Computed values

compound, symmetry, case, functional, remark, result, measured
K2Mg2AsP, P4mm, O on P's site, r2SCAN+rVV10 with HSE06 band edges, -, full width at half maximum of the emission band at 300 K for hole capture at charge 0 0.31 eV, -
alpha-cesium antimony chloride, P-3m1, -, r2SCAN+rVV10 and r2SCAN, -, vibrational frequency with the highest IR intensity 167 cm-1; highest infrared intensity among the vibrational modes 1760 km/mol; combined IR intensity of all vibrational modes 3534 km/mol; highest polar longitudinal optical phonon frequency 292 cm-1, -
lead aluminate(100) surface, Ama2, half a plane of PbO termination above AlO, DFT-r2SCAN, -, surface energy γ 1.1 J/m², -
P63/mmc Ti3SiC2(0001) on P4/nmm SrHCl(001), -, -, r2SCAN+rVV10, this method failed a lab check: work of separation, W_sep 0.94 J/m², -
UPb3Li2S6, C2/m, -, DFT-r2SCAN, -, distance to the convex hull 27 meV atom⁻¹; atomisation energy per atom 4.05 eV per atom; calculated density 6.18 g/cm3; formation energy per atom including spin-orbit coupling -1.090 eV per atom, -
Bi2InAg, P4/mmm, -, r2SCAN+rVV10, -, ΔHf 0.1 eV per atom, -
2-manganese tetraphosphide, P-1, -, DFT-r2SCAN, -, V/N 14 Å³/atom, volume = 14.61 Å³/atom (diffraction)
IrFe4Ti, F-43m, uniaxially strained by +2.4% along [001], DFT-HSE06, doubtful, calculated Eg 0.0 eV, -
AlBN2, Cm, +0.75% (001) biaxial strain, r2SCAN+rVV10, without LO-TO splitting, highest phonon wavenumber at q = 0 (without LO–TO splitting) 1128 cm-1, -
Cs3Y2PaS6, C2/m, -, r2SCAN+rVV10, -, maximum local spin magnetic moment μ_spin within a sphere 0.99 μB, -
Ca4SiN4, P21/c, -, DFT-r2SCAN, -, number of electrons in occupied 3p states per Si atom 1.1; occupied Si 3p band center relative to the valence band maximum -3.15 eV; number of electrons in occupied 2p states per N atom 4.7; occupied N 2p band center relative to the valence band maximum -1.52 eV, -
PtLaCa2O6, P21/c, -, DFT-r2SCAN, -, calculated density 6.17 g/cm3, -